Simulation summary

GePd2Si in Pmn2_1, #31 by DFT (r2SCAN) => real permittivity ε′ at 633 nm 2.9, imaginary part of the dielectric function at 633 nm 21
O6Pb3W in P2_1/c, #14 by r2SCAN+rVV10 => m_h* at 9° from [10−1] 1.2 mₑ, m_h* at 5° from [101] 2.5 mₑ, b-axis hole effective mass 2.5 mₑ
Al4AsP2Sb in Pmm2, #25 by PBEsol+D3(BJ)-ATM+SOC => average electron effective mass 0.26 mₑ
α-Al2O3, oxygen-chlorine pair (O_i–Cl_O) by hybrid DFT (HSE06) (remark: at or just beyond a band edge in HSE06) => (-/3-) CTL above the VBM 8.25 eV, (-/3-) CTL below the CBM -0.14 eV
AlB2N3 in P6_3mc, #186, at 12 GPa by DFT (r2SCAN) => calculated bandgap 4.40 eV
ClOSc in Pmmn, #59, ultrathin sheet, 1 layer by DFT-LDA => cleavage energy E_cl 0.16 J m-2
monoclinic HfO2 in P2_1/c, #14, +3% uniaxial strain along [001] by hybrid DFT (HSE06) => calculated smallest direct gap 5.831 eV [experiment: unstrained HfO2 (monoclinic, P21/c): smallest direct gap = 5.61 eV (powder, 300 K, diffuse reflectance)]
In2UBr6 in P21/c by r2SCAN+U => magnetisation μ_0M 0.069 T
InTe-II by vdW-DF3-opt2 => formation enthalpy -0.30 eV/atom [experiment: InTe (I4/mcm): formation enthalpy = -71.2 kJ/mol (298.15 K, direct synthesis in a calorimetric bomb)]
Cd5S4Se in R3m, +1% biaxial strain in the (0001) plane by DFT (PBEsol) => average electron effective mass 0.09 mₑ
film of BeSiN2(120) (Pna2_1) on CdAs2(110) (I4_122) by r2SCAN+rVV10 => W_sep 1.13 J m-2, shortest nearest-neighbor distance across the interface 2.27 angstrom, interfacial dipole 0.74 eV
Lu in P63/mmc, -0.75% uniaxial strain along [11-20] by DFT (PBEsol) => atomic volume 27.4 Å^3/atom [experiment: unstrained Lu (P63/mmc): volume = 29.69 Å³/atom (diffraction)]
AlAs2Ga2InP2 in P2, #3 by DFT (r2SCAN) => mean electronic dielectric constant ε_∞ 9.785, direction-averaged n(0) 3.128
TaAg in P4/nmm by DFT (r2SCAN) => atomic volume 17.7 Å^3/atom
Br7KSn2Tl2 in Imm2, #44 by r2SCAN+rVV10 shifted to the HSE06 gap => refractive index along the a axis at 589 nm 2.97, index of refraction for b-polarized light (589 nm) 2.41, c-axis refractive index at 589 nm 2.35
NpO6Sr2Zr in C2/m, #12 by DFT (r2SCAN) => electron density-of-states effective mass 32 mₑ, effective density of states in the conduction band at 300 K 4.5e+21 per cm³, splitting between the lowest CB and the next like-spin CB 0.13 eV, m_h* 19 mₑ, valence band DOS mass 18 mₑ, effective density of states at the valence band edge at 300 K 1.9e+21 per cm³